Computed values

## FeRhPtZn in F4̄3m, No. 216
r2SCAN meta-GGA results
states at the Fermi level per eV per atom of its element (Fe 3d): 1.33
states at the Fermi level per eV per atom of its element (Rh 4d): 0.99
states at the Fermi level per eV per atom of its element (Pt 5d): 0.57
states at the Fermi level per eV per atom of its element (Zn 3d): 0.007

## CaCuBN in P4/nmm
r2SCAN meta-GGA results
electrons per atom (filled shells, Cu 3d): 9.7
band centre from the Fermi level (filled shells, Cu 3d): -3.75 eV
electrons per atom (filled shells, B 2p): 2.3
band centre from the Fermi level (filled shells, B 2p): -4.67 eV
electrons per atom (filled shells, N 2p): 4.4
band centre from the Fermi level (filled shells, N 2p): -4.29 eV

## CsGaUBr₆ in P3̄1c, No. 163
r2SCAN+U results
nearest neighbours (U–Br): 2.80 Å
nearest neighbours (Ga–Br): 3.09 Å
nearest neighbours (Cs–Br): 3.65 Å

## CoTa₃(PO₄)₆ in P1, No. 1
r2SCAN+U results
sizes of spin moments (with spin-orbit coupling, Co): 3.14 μB
net spin moment (with spin-orbit coupling): 4.00 μB per formula unit

## rhombohedral Ni3Se2 in R32
r2SCAN meta-GGA results
states at the Fermi level: 0.43 per eV per atom

## Ni₃In in P6₃/mmc, No. 194, Rh_In center, site fraction 1/6
r2SCAN meta-GGA results
density of states within about 0.4 eV of the Fermi level: 0.932 states/eV per atom
largest spin moment on one atom: 0.812 μB

## Na₂InGaTe₄ in I4̄2m, No. 121
HSE06 hybrid DFT results
remark: without LO-TO splitting
top optical phonon: 219 cm⁻¹

## C₁₅H₇N₃S₂ in P2₁/m, No. 11
r2SCAN+rVV10 results
hole mass (along b): 3.0 m_e
hole mass (along a): 3.9 m_e

## Ni₆CuAgAl₄ in I4/mmm, No. 139
PET-OMat-S (machine-learned potential) results
volume: 12 Å³ per atom

## Fe₁₄GaAl in Cmmm, No. 65
r2SCAN meta-GGA results
energy of formation: -0.1 eV per atom

## Al in P4₁32, No. 213
r2SCAN meta-GGA results
volume: 16 Å³ per atom
experiment: Al (Fm-3m): volume = 16.60 Å³/atom (diffraction)

## CuHg₂AlS₄ in I4̄, No. 82
HSE06 hybrid DFT results
volume: 22 Å³ per atom

## SrCu₂Sb₂(001) in P4/nmm, No. 129, terminated by Sr over Sb and, on the other side, terminated by Cu over 2 Sb
r2SCAN meta-GGA results
mean surface energy: 0.75 J/m²
mean tensile surface stress averaged over directions: -0.6 N/m

## Tb3WO6(BO3) in P63, F on O's site, site 6c at 0.2 0.73 0.67
r2SCAN with HSE06 band edges results
remark: further charges may be stable; 4f levels left out
transition level above valence band (+1/0): 3.59 eV
transition level below conduction band (+1/0): 1.27 eV

## MgIn₂Se₂Te₂ in C2, No. 5
r2SCAN meta-GGA results
hole mass (harmonic mean over directions): 0.331 m_e

## Ca5Zn2 in C2/c
r2SCAN meta-GGA results
elastic constant (C44): 13.5 GPa
elastic constant (C55): 14.7 GPa
elastic constant (C66): 8.1 GPa
elastic constant (C15): 0.0 GPa
elastic constant (C25): 0.0 GPa
elastic constant (C35): 0.0 GPa

## BaPtF in R-3m
HSE06 + spin-orbit coupling results
undoped conductivity over relaxation time (a, 600 K): 0.011 ×10¹⁸ per Ω m s
undoped conductivity over relaxation time (a, 900 K): 0.20 ×10¹⁸ per Ω m s
undoped conductivity over relaxation time (c, 600 K): 0.0044 ×10¹⁸ per Ω m s
undoped conductivity over relaxation time (c, 900 K): 0.078 ×10¹⁸ per Ω m s

## Mg₂FeH₆ in Fm3̄m, No. 225
HSEsol results
energy of formation: -0.4 eV per atom
experiment: formation enthalpy = -0.2674 eV/atom

## BaSiF in R3̄m, No. 166
DFT (PBEsol) results
density of states within about 0.2 eV of the Fermi level: 0.263 states/eV per atom

## Li₅Ni₂Sc₂RuO₁₀ in C2, No. 5
r2SCAN+U results
net moment: 0.0 μB per atom

## Au (100) on top of cubic CsPbBr₃ (100)
r2SCAN+rVV10 results
remark: this method failed a lab check: work of separation
work of separation: 0.661 J/m²

## A15 Ti3Ir in Pm-3n
DFT (PBEsol) results
energy of formation: -0.6 eV per atom

## YCu₃S₃ in R3̄, No. 148
r2SCAN meta-GGA results
bulk modulus: 84 GPa

## Ca₃AgP in Pnma, No. 62
r2SCAN+rVV10 results
energy of formation: -0.7 eV per atom